Simulation summary

| Formula | Space group | System | experiment | Functional | Remark | Result |
|---|---|---|---|---|---|---|
| tetragonal Sr₂Sc₂Si₂O | I4/mmm, no. 139 | - | - | r²SCAN | - | imaginary part of the dielectric constant due to interband transitions at 3 eV 9.4; imaginary part of the dielectric constant due to interband transitions at 5 eV 4.9 |
| brownmillerite-type Sr₂MnGaO₅ | - | at 300 K | - | r²SCAN+U | - | 50% quantile of the κ_L-weighted phonon frequency distribution 60 cm⁻¹; 90% quantile of the κ_L-weighted phonon frequency distribution 303 cm⁻¹ |
| C6H16Cl4MnN2 | P21/m | - | - | r²SCAN+rVV10 shifted to the HSE06 gap | - | index of refraction at 589 nm for light polarized 38° from the c-axis 1.65; principal refractive index at 589 nm (39° from a) 1.66; n (E ∥ b, λ = 589 nm) 1.66 |
| tetragonal CrSnMoO₆ | P4₂nm, no. 102 | - | - | r²SCAN+U and HSE06 | - | highest polar LO phonon frequency 785 cm⁻¹ |
| tetragonal HfZr₂InB | P4/mmm, no. 123 | - | - | r²SCAN | - | bulk modulus B 123 GPa |
| tetragonal Rh₅Ir₂Zn | I4/mmm, no. 139 | - | - | r²SCAN | - | real permittivity ε′ at 633 nm -29; ε″(633 nm) 35 |
| orthorhombic TiIr₂ (013) surface | Immm, no. 71 | - | - | r²SCAN | - | E_surf 1.31 J m-2 |
| triclinic MnC₆O₆N₂H₆S₂F₆ | P-1, no. 2 | - | - | r²SCAN+U+rVV10 | - | bulk-to-shear modulus ratio 1.79; longitudinal wave speed c_L 3.28 km s⁻¹; transverse sound velocity 1.85 km s⁻¹; average acoustic velocity 2.06 km s⁻¹; Debye characteristic temperature 271 K; minimum lattice thermal conductivity κ_min 0.76 W/m-K |
| trigonal HgCd₂PoTe₂ | P3m1, no. 156 | - | - | r²SCAN+rVV10 | - | G 12 GPa; modulus of elasticity 34 GPa |
| hexagonal FeGe | P6/mmm | - | ordered moment = 1.6 μB (single crystal, for Fe, 4.2 K, single-crystal neutron diffraction) | HSE06+D3 | - | local spin moment on Fe 2.83 Bohr magnetons |
| YRhZn | P-62m | - | - | r²SCAN | - | reflectivity at 450 nm 58 %; reflectivity at 550 nm 56 %; reflectivity at 633 nm 54 %; reflectivity at 650 nm 55 % |
| Cr2O | P-3m1 | on the lattice of V2O | - | HISS | - | softest optical mode frequency at q = 0 (negative if unstable) -298.9 cm⁻¹ |
| cubic Hf (hafnium) | Im-3m, no. 229 | - | density = 12.61 g/cm³ (bcc, 2273 K); Hf (hexagonal, P63/mmc): cohesive energy = 6.44 eV per atom | r²SCAN | - | density 13.38 g/cm^3; decomposition energy (negative if stable) 208 meV atom⁻¹; atomization energy per atom 6.15 eV atom⁻¹; electronic density of states at the Fermi level N(E_F) 1.79 per eV per atom |
| tetragonal YVS₄ | I4₁/a, no. 88 | - | - | r²SCAN | - | volume per atom 21.8 Å^3/atom |
| Pb2MnWO6 | P21/c | - | - | LC-ωPBE | not the ground state; doubtful | volume per atom 13.1 Å^3/atom |
| tetragonal Sc₅Mg₄ | I4/mmm, no. 139 | - | - | r²SCAN | - | d ln μ/d ln V of the magnetic moment μ 1.14; bulk modulus B 47.8 GPa |